{"compound": "Ta₂V₀.₂₅Fe₀.₇₅O₆", "space_group": "P4₂/mnm, No. 136", "system": "random solid solution", "method": "r2SCAN+U", "mixing energy [meV/atom]": 0.0, "interaction parameter [eV per shared site]": 0.001, "density [g/cm³]": 8.13, "volume above Vegard's law [%]": 0.0}
{"compound": "Cd₃HgSe₄", "space_group": "P4̄3m, No. 215", "method": "DFT-r2SCAN", "electronic permittivity by r2SCAN": 7.79}
{"compound": "La2IrCuGe4", "space_group": "Amm2", "method": "DFT-r2SCAN", "shear modulus [GPa]": 47.8, "Young's modulus [GPa]": 124, "Poisson ratio": 0.29, "density [g/cm³]": 8.33, "hydrostatic bulk modulus [GPa]": 98.9, "universal anisotropy index": 0.12}
{"compound": "PuBr₂Cl₃", "space_group": "Cm, No. 8", "method": "DFT-HSE06", "computed band gap [eV]": 1.42}
{"compound": "GaMn₂YC", "space_group": "Cmcm, No. 63", "method": "DFT-r2SCAN", "mean Bader charge (Y) [e]": 1.80, "mean Bader charge (Mn) [e]": 0.34, "mean Bader charge (Ga) [e]": -0.85, "mean Bader charge (C) [e]": -1.64}
{"compound": "AuMgLaGe₂", "space_group": "I4̄m2, No. 119", "method": "DFT-r2SCAN", "interband ε2 (0.5 eV)": 38, "interband ε2 (0.75 eV)": 23, "interband ε2 (1 eV)": 22, "interband ε2 (1.25 eV)": 15, "interband ε2 (1.5 eV)": 18, "interband ε2 (2 eV)": 18}
{"compound": "FeAuI₄", "space_group": "I4̄, No. 82", "method": "AM05", "remark": "not the ground state", "bulk modulus [GPa]": 10}
{"compound": "Mg3Ru2PdSn3", "space_group": "P-62m", "method": "DFT-r2SCAN", "states at Fermi level with spin-orbit coupling [per eV per atom]": 0.43}
{"compound": "Ir₆Hf₅Sc", "space_group": "Immm, No. 71", "method": "DFT-r2SCAN", "resistivity times mean free path along worst axis [×10⁻¹⁶ Ω m²]": 20.5}
{"compound": "IrRuF₆", "space_group": "P312, No. 149", "method": "DFT-r2SCAN", "field gradient Vzz (Ru) [×10²¹ V/m²]": 17.7, "field gradient's asymmetry (Ru)": 0.00, "quadrupole coupling size (Ru) [MHz]": 196, "highest NQR line (Ru) [MHz]": 58.9, "field gradient Vzz (F) [×10²¹ V/m²]": 17.1, "field gradient's asymmetry (F)": 0.44}
{"compound": "CoSr₄P₃", "space_group": "P2₁/m, No. 11", "method": "DFT-r2SCAN", "formation energy [eV per atom]": -1.02}
{"compound": "Pb₄NiIr", "space_group": "P4/mmm, No. 123", "method": "DFT-HSE06", "lowest optical phonon at the zone centre (negative if imaginary) [cm⁻¹]": 36.36}
{"compound": "NiBaC₂O₆", "space_group": "R3̄m, No. 166", "method": "PBEsol+DMFT", "remark": "not the ground state", "largest lasting moment of a d shell in the paramagnet [μB]": 1.869, "largest instantaneous moment of a d shell [μB]": 1.903}
{"compound": "α-cristobalite SiO2", "space_group": "P41212", "method": "HSE06+BSE", "binding energy of the lowest direct exciton [eV]": 1.375, "refractive index at 589 nm with excitons": 1.565, "measured": "refractive index 1.484 (α-cristobalite, at 589.2 nm); SiO2 (α-quartz, P3121): exciton binding energy 0.6 eV (single crystal, approximate, absorption edge minus first exciton peak)"}
{"compound": "purple plague (Al₂Au)", "system": "(001) biaxial strain, ε = +1.2%", "method": "SevenNet-l3i5 (machine-learned potential)", "remark": "without LO-TO splitting", "highest zone-center phonon frequency [cm⁻¹]": 238}
{"compound": "AuIrS2", "space_group": "R-3m", "system": "-2% uniaxial strain along [0001]", "method": "mBJ", "computed band gap [eV]": 1.71}
{"compound": "ScTbRb₂Te₄", "space_group": "P2/m, No. 10", "system": "Sc-site Mg", "method": "DFT-HSE06", "remark": "further charges may be stable; 4f levels left out", "transition level above valence band (0/-1) [eV]": 0.04, "transition level below conduction band (0/-1) [eV]": 1.68}
{"compound": "B1 SrS", "system": "(110) slab, thickness t = 8.4 Å", "method": "HSE06+BSE", "binding energy of the lowest direct exciton [eV]": 0.916, "energy of the lowest bright exciton [eV]": 2.199}
{"compound": "BaZnOS", "space_group": "Cmcm", "method": "r2SCAN+rVV10", "volume [Å³ per atom]": 19.2, "measured": "volume 19.47 Å³/atom (240 K, diffraction)"}
{"compound": "tetragonal GaNiMn₂", "space_group": "I4̄m2, No. 119", "method": "DFT-r2SCAN", "electrons per atom (filled shells, Mn 3d)": 5.6, "band centre from the Fermi level (filled shells, Mn 3d) [eV]": -3.27, "electrons per atom (filled shells, Ni 3d)": 8.9, "band centre from the Fermi level (filled shells, Ni 3d) [eV]": -2.24, "electrons per atom (filled shells, Ga 4s)": 1.3, "band centre from the Fermi level (filled shells, Ga 4s) [eV]": -7.58}
{"compound": "OsMg₂H₆", "space_group": "Fm3̄m, No. 225", "method": "DFT-HSE06", "computed band gap [eV]": 4.66}
{"compound": "La2YAg2Al7", "space_group": "R-3m", "method": "DFT-r2SCAN", "electrons per atom (filled shells, La 5d)": 2.5, "band centre from the Fermi level (filled shells, La 5d) [eV]": -2.05, "electrons per atom (filled shells, La 4f)": 0.2, "band centre from the Fermi level (filled shells, La 4f) [eV]": -1.37, "electrons per atom (filled shells, Y 4d)": 2.0, "band centre from the Fermi level (filled shells, Y 4d) [eV]": -2.06}
{"compound": "AgHg2AlS4", "space_group": "I-42m", "system": "holes", "method": "r2SCAN + SOC", "remark": "The undoped crystal's own electrons and holes change the coefficient by 10 μV/K or more up to 10¹⁹ per cm³ at 900 K, and the second set's often at heavier doping and lower temperature too. Those values, of which some even have their sign reversed, hang on the gap, and on giving electrons and holes the same relaxation time. r2SCAN usually makes a gap too narrow. HSE06 gives these bands a gap of 1.55 eV", "Seebeck coefficient at 300 K (doping 1e+18 per cm³) [μV/K]": 707, "Seebeck coefficient at 300 K (doping 1e+19 per cm³) [μV/K]": 509, "Seebeck coefficient at 300 K (doping 1e+20 per cm³) [μV/K]": 314, "Seebeck coefficient at 300 K (doping 1e+21 per cm³) [μV/K]": 136}
{"compound": "Ag₈La₂SrBa", "space_group": "Immm, No. 71", "method": "DFT-HSE06", "volume [Å³ per atom]": 27.5}
{"compound": "CrSbBi", "space_group": "C2/m, No. 12", "method": "optB88-vdW", "density of states within about 0.2 eV of the Fermi level [states/eV per atom]": 0.658}
{"compound": "MnCrNbO6", "space_group": "P42nm", "method": "r2SCAN+U", "energy above hull [meV/atom]": 10, "density [g/cm³]": 5.29}
{"compound": "RhFe₃Sc₂", "space_group": "P6₃/mmc, No. 194", "method": "DFT-r2SCAN", "reflectance (450 nm) [%]": 51, "reflectance (550 nm) [%]": 50, "reflectance (633 nm) [%]": 59, "reflectance (650 nm) [%]": 60}
{"compound": "C7H8ClNO3S", "space_group": "Cc", "method": "r2SCAN+rVV10 shifted to the HSE06 gap", "refractive index at 589 nm (perpendicular to the ab plane)": 1.64, "refractive index at 589 nm (along a)": 1.84, "refractive index at 589 nm (along b)": 1.90}
{"compound": "FeMoVNb", "space_group": "F4̄3m, No. 216", "method": "DFT-r2SCAN", "plasma frequency [eV]": 5.03, "rms Fermi velocity [×10⁵ m/s]": 5.04, "resistivity times mean free path [×10⁻¹⁶ Ω m²]": 10.4, "spin polarisation of current [%]": -9}
{"compound": "Co₃Fe₂Ge", "space_group": "P3̄m1, No. 164", "method": "DFT-r2SCAN", "resistivity times mean free path along worst axis [×10⁻¹⁶ Ω m²]": 15.7, "spin polarisation of current [%]": 100}
{"compound": "InYSe₃", "space_group": "R3m, No. 160", "system": "calculated at 600 K", "method": "r2SCAN+rVV10", "cubic forces at classical thermal displacements percent of harmonic": 28, "four phonon percent of heat carrying phonons scattering": 19, "tunnelling percent of conductivity": 3}
{"compound": "Sn₅Rh₃Y₂", "space_group": "Cmc2₁, No. 36", "method": "DFT-r2SCAN", "elastic constant (C11) [GPa]": 180, "elastic constant (C12) [GPa]": 82.2, "elastic constant (C13) [GPa]": 93.7, "elastic constant (C22) [GPa]": 172, "elastic constant (C23) [GPa]": 65.6, "elastic constant (C33) [GPa]": 158}